Simulation summary

1. Ba2AlGeP [P2_1/m], T = 600 K: r2SCAN+rVV10 lattice thermal conductivity (kL) 1.1 W/(m·K), lattice thermal conductivity κl in the absence of isotopic disorder 1.1 W/(m·K), κph with boundary scattering for 100 nm grains 0.88 W/(m·K), lattice component of thermal diffusivity 0.86 mm²/s, volumetric heat capacity at constant volume 1.26 MJ/(m³ K), anharmonic phonon linewidth as a percentage of phonon frequency (weighted by heat capacity) 3.7
2. Ca2Pt3O8 [C2/m], T = 300 K: r²SCAN lattice thermal conductivity (kL) 18 W/(m·K), lattice thermal conductivity κl in the absence of isotopic disorder 18 W/(m·K), κph with boundary scattering for 100 nm grains 9.3 W/(m·K), lattice component of thermal diffusivity 7.6 mm²/s, volumetric heat capacity at constant volume 2.37 MJ/(m³ K), anharmonic phonon linewidth as a percentage of phonon frequency (weighted by heat capacity) 0.70
3. Cu2O3 [Fdd2], T = 300 K: r²SCAN lattice thermal conductivity (kL) 27 W/(m·K), lattice thermal conductivity κl in the absence of isotopic disorder 28 W/(m·K), κph with boundary scattering for 100 nm grains 14 W/(m·K), lattice component of thermal diffusivity 8.8 mm²/s, volumetric heat capacity at constant volume 3.11 MJ/(m³ K), anharmonic phonon linewidth as a percentage of phonon frequency (weighted by heat capacity) 0.58
4. LaZnPO [R-3m], T = 600 K: r²SCAN phonon thermal conductivity along the a axis 4.9 W/(m·K), κL along b 4.9 W/(m·K), κL along c 3.0 W/(m·K)
5. HoNbO4 [C2/c], T = 300 K: r²SCAN lattice thermal conductivity (kL) 5.0 W/(m·K), lattice thermal conductivity κl in the absence of isotopic disorder 5.0 W/(m·K), κph with boundary scattering for 100 nm grains 3.8 W/(m·K), lattice component of thermal diffusivity 1.9 mm²/s, volumetric heat capacity at constant volume 2.60 MJ/(m³ K), anharmonic phonon linewidth as a percentage of phonon frequency (weighted by heat capacity) 2.4
6. CaTiN2 [Pmmn], at 300 K: r²SCAN lattice thermal conductivity (kL) 7.7 W/(m·K), lattice thermal conductivity κl in the absence of isotopic disorder 7.7 W/(m·K), κph with boundary scattering for 100 nm grains 6.1 W/(m·K), lattice component of thermal diffusivity 3.3 mm²/s, volumetric heat capacity at constant volume 2.35 MJ/(m³ K), anharmonic phonon linewidth as a percentage of phonon frequency (weighted by heat capacity) 2.7
7. TmWO4Cl [P-1], T = 600 K: r²SCAN lattice thermal conductivity (kL) 1.4 W/(m·K), lattice thermal conductivity κl in the absence of isotopic disorder 1.4 W/(m·K), κph with boundary scattering for 100 nm grains 1.3 W/(m·K), lattice component of thermal diffusivity 0.64 mm²/s, volumetric heat capacity at constant volume 2.26 MJ/(m³ K), anharmonic phonon linewidth as a percentage of phonon frequency (weighted by heat capacity) 6.2
8. Ca2HfO4 [Pbca], T = 300 K: r²SCAN phonon thermal conductivity along the a axis 5.5 W/(m·K), κL along b 5.1 W/(m·K), κL along c 4.7 W/(m·K)
9. MgBeSe2 [I-42d], T = 600 K: r²SCAN phonon thermal conductivity along the a axis 8.9 W/(m·K), κL along b 8.9 W/(m·K), κL along c 7.8 W/(m·K)
10. CuMg2InSe4 [Cm], T = 300 K: r2SCAN+rVV10 phonon thermal conductivity along the a axis 4.0 W/(m·K), κL along b 4.6 W/(m·K), κL along c 3.5 W/(m·K)
11. ilmenite-type NaBiO3, T = 300 K: r²SCAN phonon thermal conductivity along the a axis 6.5 W/(m·K), κL along b 6.5 W/(m·K), κL along c 2.4 W/(m·K)
12. RhAsS [Pca2_1], T = 600 K: r²SCAN lattice thermal conductivity (kL) 13 W/(m·K), lattice thermal conductivity κl in the absence of isotopic disorder 13 W/(m·K), κph with boundary scattering for 100 nm grains 8.1 W/(m·K), lattice component of thermal diffusivity 5.3 mm²/s, volumetric heat capacity at constant volume 2.45 MJ/(m³ K), anharmonic phonon linewidth as a percentage of phonon frequency (weighted by heat capacity) 0.63
13. Ba2PO3N [Pnma], T = 300 K: r²SCAN phonon thermal conductivity along the a axis 1.3 W/(m·K), κL along b 1.4 W/(m·K), κL along c 1.1 W/(m·K)
14. AmAsO4 [I4_1/a], T = 300 K: r²SCAN lattice thermal conductivity (kL) 6.9 W/(m·K), lattice thermal conductivity κl in the absence of isotopic disorder 6.9 W/(m·K), κph with boundary scattering for 100 nm grains 4.0 W/(m·K), lattice component of thermal diffusivity 2.8 mm²/s, volumetric heat capacity at constant volume 2.47 MJ/(m³ K), anharmonic phonon linewidth as a percentage of phonon frequency (weighted by heat capacity) 1.3
15. Ca3MoN4 [Pmn2_1], T = 600 K: r²SCAN phonon thermal conductivity along the a axis 4.9 W/(m·K), κL along b 3.6 W/(m·K), κL along c 6.5 W/(m·K)
16. K2NiF4-type Ca2SiO4 [I4/mmm], at 600 K: r²SCAN phonon thermal conductivity along the a axis 8.7 W/(m·K), κL along b 8.7 W/(m·K), κL along c 6.3 W/(m·K)
17. Mn2P2S7 [C2], T = 600 K: r²SCAN lattice thermal conductivity (kL) 1.1 W/(m·K), lattice thermal conductivity κl in the absence of isotopic disorder 1.1 W/(m·K), κph with boundary scattering for 100 nm grains 0.91 W/(m·K), lattice component of thermal diffusivity 0.63 mm²/s, volumetric heat capacity at constant volume 1.74 MJ/(m³ K), anharmonic phonon linewidth as a percentage of phonon frequency (weighted by heat capacity) 5.2
18. Mg3MnN4 [Pmn2_1], T = 300 K: r²SCAN phonon thermal conductivity along the a axis 25 W/(m·K), κL along b 19 W/(m·K), κL along c 24 W/(m·K)
19. triclinic CuWO4, T = 300 K: r²SCAN phonon thermal conductivity along the a axis 6.0 W/(m·K), κL along b 9.3 W/(m·K), κL along c 5.2 W/(m·K)
20. OsGa3 [P4_2/mnm], T = 600 K: r²SCAN lattice thermal conductivity (kL) 3.2 W/(m·K), lattice thermal conductivity κl in the absence of isotopic disorder 3.3 W/(m·K), κph with boundary scattering for 100 nm grains 2.3 W/(m·K), lattice component of thermal diffusivity 1.4 mm²/s, volumetric heat capacity at constant volume 2.29 MJ/(m³ K), anharmonic phonon linewidth as a percentage of phonon frequency (weighted by heat capacity) 2.5
21. Ca3GaN3 [Cmcm], at 600 K: r²SCAN lattice thermal conductivity (kL) 2.8 W/(m·K), lattice thermal conductivity κl in the absence of isotopic disorder 2.8 W/(m·K), κph with boundary scattering for 100 nm grains 2.3 W/(m·K), lattice component of thermal diffusivity 1.1 mm²/s, volumetric heat capacity at constant volume 2.48 MJ/(m³ K), anharmonic phonon linewidth as a percentage of phonon frequency (weighted by heat capacity) 4.9
22. NiInTeO6 [P4_2nm], T = 300 K: r2SCAN+U lattice thermal conductivity (kL) 8.5 W/(m·K), lattice thermal conductivity κl in the absence of isotopic disorder 8.5 W/(m·K), κph with boundary scattering for 100 nm grains 6.2 W/(m·K), lattice component of thermal diffusivity 3.1 mm²/s, volumetric heat capacity at constant volume 2.74 MJ/(m³ K), anharmonic phonon linewidth as a percentage of phonon frequency (weighted by heat capacity) 1.3
23. Sr2Ag(BO3)2 [C2/m], T = 600 K: r²SCAN phonon thermal conductivity along the a axis 0.81 W/(m·K), κL along b 1.8 W/(m·K), κL along c 1.6 W/(m·K)
24. ordered Cd0.5Zn0.5Te [Cm], T = 300 K: r2SCAN+rVV10 lattice thermal conductivity (kL) 4.8 W/(m·K), lattice thermal conductivity κl in the absence of isotopic disorder 4.9 W/(m·K), κph with boundary scattering for 100 nm grains 2.4 W/(m·K), lattice component of thermal diffusivity 3.7 mm²/s, volumetric heat capacity at constant volume 1.29 MJ/(m³ K), anharmonic phonon linewidth as a percentage of phonon frequency (weighted by heat capacity) 1.6 [measured: Cd0.5Zn0.5Te (alloy, F-43m): thermal conductivity = 2.473 W/(m K) (295 K, photopyroelectric diffusivity and effusivity)]